## LaAlSn (I4_1md), neutral Sn-site vacancy (V_Sn), Sn-rich
r2SCAN meta-GGA results
formation energy before relaxation: 2.46 eV

## Zr3Pd3Sb4 (I-43d)
r2SCAN meta-GGA results
shear elastic modulus: 48.8 GPa
elastic modulus (E): 129 GPa
transverse contraction ratio: 0.32
crystallographic density D_x: 8.58 g cm⁻³
bulk modulus (K): 123 GPa
universal anisotropy factor A_U: 0.01

## Sr3TiTa2O9 (C2/m)
r²SCAN+U results
(ρλ)_max (worst transport axis): 54.5 ×10⁻¹⁶ Ω m²

## ScTc2O8Cl (P-3m1)
r2SCAN meta-GGA results
E_hull: 9 meV atom⁻¹
cohesion energy: 5.23 eV per atom
crystallographic density D_x: 3.49 g cm⁻³

## Na2Ti2As2O (I4/mmm)
RPBE results
E_form: -1.17 eV per atom

## gallium nitride with a Nb0.8Zr0.2O2.4 overlayer
dielectric-dependent PBE0 results
remark: a learned potential made the glass
theoretical band gap of the dielectric: 5.118 eV

## Ti2WPt (Fm-3m)
DFT (PBEsol) results
frequency of the lowest Γ-point optical mode (negative values denote imaginary frequencies): 162.1 cm-1
λ: 0.115
electron mean free path at room temperature: 20.67 nm

## chalcopyrite AgGaSe2 (I-42d), (110) surface
r2SCAN meta-GGA results
r2SCAN-calculated energy of nondissociative adsorption of CH4: -0.09 eV

## Zr5Ti7O24 (Pc), O-site vacancy (V_O), under growth conditions most conducive to the defect, on the 2a site at (0.06, 0.34, 0.33)
r²SCAN with HSE06 band edges results
remark: further charges may be stable
formation energy (charge +2, Fermi level at VBM): -5.65 eV
formation energy (charge +1, Fermi level at VBM): -2.04 eV
formation energy (charge 0, Fermi level at VBM): 1.71 eV

## WIr3 (Pm-3m)
MS-B86bl results
atomic volume: 14.3 A^3/atom
experiment: WIr3 (P63/mmc): volume = 14.35 Å³/atom (diffraction)

## Ba2Cu2CoAmO7 (Pmm2)
r²SCAN+U results
electronic density of states at the Fermi level N(E_F): 0.12 per eV per atom

## BaCN2 (R-3m)
HSE06 hybrid DFT results
theoretical E_gap: 4.05 eV

## C10H10FNO3S (P-1)
r²SCAN+rVV10 results
average Bader volume of C: 9.3 Å3
average Bader volume of H: 5.7 Å3
average Bader volume of O: 18.4 Å3
average Bader volume of N: 13.7 Å3
average Bader volume of S: 17.2 Å3
average Bader volume of F: 15.7 Å3

## Zn3InAlO6 (R3m), T = 600 K
r2SCAN meta-GGA results
Λ_median of heat-carrying phonons: 48 nm
median speed of heat-carrying phonons: 2.9 km s⁻¹
median τ of heat-carrying phonons: 15 ps

## covellite CuS(0001) surface, top layer CuS, then Cu
r2SCAN meta-GGA results
vacuum work function: 5.63 eV

## Cu3ZnW4O16 (P1)
r²SCAN+U results
EFG tensor eigenvalue V_zz for Zn: 4.19 ×10²¹ V/m²
quadrupole asymmetry parameter for zinc: 0.49
Zn quadrupolar coupling magnitude: 12.4 MHz
highest ν_NQR(Zn): 3.56 MHz

## HfCo6P4 (P-6m2)
r2SCAN meta-GGA results
per-atom electron population of the occupied Hf(5d) states: 3.2
DOS-weighted average of E − E_F over occupied Hf 5d states: -4.08 eV
per-atom electron population of the occupied Co(3d) states: 7.9
DOS-weighted average of E − E_F over occupied Co 3d states: -2.60 eV
per-atom electron population of the occupied P(3p) states: 3.7
DOS-weighted average of E − E_F over occupied P 3p states: -5.92 eV

## ordered In0.25Al0.75As0.25Sb0.75 (R3m)
SevenNet-l3i5 (machine-learned potential) results
E_form: -0.21 eV per atom

## I41/amd YSi2(101) on P42/mnm NiF2(100)
r²SCAN+rVV10 results
remark: this method failed a lab check: work of separation
W_sep: 2.00 J/m2

## CuGa3Bi2Se2 (P-4m2)
HSE06 hybrid DFT results
mean density of states in a window of roughly ±0.2 eV centred on E_F: 0.030 states/eV per atom
G_VRH: 26.28 GPa
polycrystalline Young's modulus (Hill): 67.29 GPa
c11: 95.63 GPa
c12: 21.53 GPa
c13: 38.99 GPa

## TiTaW2 (F-43m)
r2SCAN meta-GGA results
bulk modulus B: 231 GPa

## LaAu3Sn (Cmcm)
r2SCAN meta-GGA results
average Bader charge of La: 1.71 e
average Bader charge of Au: -0.80 e
average Bader charge of Sn: 0.70 e

## SrAu6Ga4 (P-6m2)
r2SCAN meta-GGA results
unit-cell parameter a: 7.416 Å
c lattice constant: 4.362 Å

## wurtzite AlN (P63mc), O on N's site next to a vacancy of N
HSE06 hybrid DFT results
remark: O_N–v_N(+4) may not be converged; shallow levels aren't counted
highest stable charge state: 4 e

## brownmillerite-type Sr2In2O5, In self-interstitial (In_i)
r²SCAN with HSE06 band edges results
unpaired electron number in the q = +3 state: 0.00
unpaired electron number in the q = +2 state: 1
unpaired electron number in the q = +1 state: 0.00

## Mo6RhAg (Pm-3)
PET-OMat-S (machine-learned potential) results
bulk modulus B: 223 GPa

## TaAgAl (Imma)
r2SCAN meta-GGA results
remark: without LO-TO splitting
highest optical phonon frequency at Γ: 475 cm-1

## SrO2 (Cmcm), in the unit cell of CaO2
DFT (PBEsol) results
frequency of the lowest Γ-point optical mode (negative values denote imaginary frequencies): -44.20 cm-1

## HgAsP (P3m1), electrons
r²SCAN with spin–orbit coupling results
remark: The undoped crystal's own electrons and holes change the coefficient by 10 μV/K or more up to 10¹⁸ per cm³ at 600 K and up to 10¹⁹ at 900 K, and the second set's often at heavier doping and lower temperature too. Those values hang on the gap, and on giving electrons and holes the same relaxation time. r2SCAN usually makes a gap too narrow. HSE06 gives these bands a gap of 0.61 eV
maximum power factor per unit relaxation time (PF/τ) at room temperature: 17 ×10¹⁰ W/(m K² s)
maximum power factor per unit relaxation time (PF/τ) at 600 K: 60 ×10¹⁰ W/(m K² s)
maximum power factor per unit relaxation time (PF/τ) at 900 K: 120 ×10¹⁰ W/(m K² s)

## Mg2Al2S5 (P-3m1)
r²SCAN+rVV10 results
atomic volume: 19.9 A^3/atom

## Zr12Co6Sn (Im-3)
r2SCAN meta-GGA results
E_form: -0.18 eV per atom

## RbY2InS4 (P-6m2), biaxially strained by -2% in the (11-20) plane
DFT (PBEsol) results
remark: without LO-TO splitting
highest optical phonon frequency at Γ: 309 cm-1